With DFT-PBEsol, we obtain for cubic TiOsIrIn (space group F-43m, #216) a formation energy of -0.35 eV/atom.

Calculations on monoclinic Al4SiO8 (space group P21/c, #14) with DFT-HSE06 yield a formation energy of -3.00 eV/atom.

With r2SCAN0, we obtain for tetragonal caesium metaphosphate (space group P-421c, #114) a formation energy of -2.46 eV/atom. Measurements on CsPO3 (P21/c) find a formation enthalpy of -1241 kJ/mol (298.15 K, National Bureau of Standards evaluation).

With DFT-r2SCAN, we obtain for MgAg3Ga6 (space group Cmc21) a formation energy of 0.05 eV/atom.

Calculations on rhombohedral CaLaAsTe (space group R3m, #160) with r2SCAN+rVV10 yield a formation energy of -1.83 eV/atom.

With DFT-r2SCAN, we obtain for rhombohedral Be3Si3O6N2 (space group R3, #146) a formation energy of -2.51 eV/atom.

Calculations on HfSi6CGe6 (space group Cm) with DFT-PBEsol yield a formation energy of 0.18 eV/atom.

With DFT-HSE06, we obtain for tetragonal TaRu3In2 (space group P4/mmm, #123) a formation energy of -0.41 eV/atom.